Computed values

At the r2SCAN level, InAgZr in P-6m2, no. 187 shows an energy above hull of 47 meV/atom, a cohesive energy of 3.90 eV/atom, a states at Fermi level of 0.66 per eV per atom, an unenhanced Sommerfeld coefficient of 4.65 mJ/(mol K²) and a density of 8.46 g/cm³.
At the PBEsol+DMFT level, CrW4Ta3 in P4/mmm, no. 123 shows an electronic heat capacity coefficient γ of 8.928 mJ/(mol K²).
According to PBEsol+DMFT, MoPt in Pmma has an electronic heat capacity coefficient γ of 4.222 mJ/(mol K²).
According to PBEsol+DMFT, ReTi2 in P-3m1, no. 164 has an electronic heat capacity coefficient γ of 8.154 mJ/(mol K²).
At the PBEsol+DMFT level, MoTa2 in C2/m, no. 12 shows an electronic heat capacity coefficient γ of 6.045 mJ/(mol K²).
According to PBEsol+DMFT, Al4Cu2Fe in R-3m, no. 166 has an electronic heat capacity coefficient γ of 7.007 mJ/(mol K²).
At the r²SCAN+U level, NiZnF4 in P-1, no. 2 shows a vibrational entropy (50 K) of 10.2 J/(mol K), a vibrational entropy (100 K) of 38.4 J/(mol K), a vibrational entropy (200 K) of 99.0 J/(mol K), a vibrational entropy (298 K) of 146.4 J/(mol K), a vibrational entropy (600 K) of 241.8 J/(mol K) and a vibrational entropy (1000 K) of 316.2 J/(mol K).
At the r2SCAN level, La4MgGa3 in P4/mmm shows an energy above hull of 79 meV/atom, a cohesive energy of 3.74 eV/atom, a states at Fermi level of 0.77 per eV per atom, an unenhanced Sommerfeld coefficient of 14.56 mJ/(mol K²) and a density of 5.90 g/cm³.
According to r2SCAN, BiRh2Sr5 in I4/mcm, no. 140 has an energy above hull of 0.0 meV/atom, a cohesive energy of 3.28 eV/atom, a states at Fermi level of 0.49 per eV per atom, an unenhanced Sommerfeld coefficient of 9.20 mJ/(mol K²), a density of 5.45 g/cm³ and a formation energy with spin-orbit coupling of -0.502 eV/atom.
At the r2SCAN level, In8RuLa2 in P4/mmm, no. 123 shows an energy above hull of 4 meV/atom, a cohesive energy of 3.52 eV/atom, a states at Fermi level of 0.38 per eV per atom, an unenhanced Sommerfeld coefficient of 10.0 mJ/(mol K²) and a density of 7.77 g/cm³.
Experimentally, VPt3 (I4/mmm) has a formation enthalpy of -110 kJ/mol (direct synthesis calorimetry at 1473 K). At the r2SCAN level, VPt3 in Pmmn shows an energy above hull of 23 meV/atom, a cohesive energy of 5.93 eV/atom, a states at Fermi level of 0.80 per eV per atom, an unenhanced Sommerfeld coefficient of 7.56 mJ/(mol K²), a density of 17.99 g/cm³ and a formation energy with spin-orbit coupling of -0.488 eV/atom.
According to r²SCAN+rVV10, BaIn2P2 in P21/m has a vibrational entropy (50 K) of 27.5 J/(mol K), a vibrational entropy (100 K) of 71.5 J/(mol K), a vibrational entropy (200 K) of 138.5 J/(mol K), a vibrational entropy (298 K) of 184.0 J/(mol K), a vibrational entropy (600 K) of 268.5 J/(mol K) and a vibrational entropy (1000 K) of 331.5 J/(mol K).
At the a learned potential, harmonic, at constant volume, on a structure that the potential relaxed and DFT didn't level, NbCr2Y4SbO14 in C2/m, no. 12 (element: Y) shows a harmonic heat capacity at 298 K by a learned potential of 414 J/(mol K).
According to r2SCAN, Rh2NiBa in R-3m, no. 166 has a cohesive energy of 4.48 eV/atom, a states at Fermi level of 0.78 per eV per atom, an unenhanced Sommerfeld coefficient of 7.36 mJ/(mol K²) and a density of 7.45 g/cm³.
Measurements on Ta3B4 (Immm) find a density of 13.6 g/cm³ (δ, orthorhombic, theoretical density). According to r2SCAN, Ta3B4 in Immm has an energy above hull of 0.0 meV/atom, a cohesive energy of 7.77 eV/atom, a states at Fermi level of 0.24 per eV per atom, an unenhanced Sommerfeld coefficient of 4.06 mJ/(mol K²), a density of 13.49 g/cm³ and a formation energy with spin-orbit coupling of -0.826 eV/atom.
At the r2SCAN level, MnNi14Pt in Amm2 shows an energy above hull of 53 meV/atom, a cohesive energy of 4.67 eV/atom, a states at Fermi level of 1.01 per eV per atom, an unenhanced Sommerfeld coefficient of 38.1 mJ/(mol K²), a density of 10.02 g/cm³ and a formation energy with spin-orbit coupling of -0.042 eV/atom.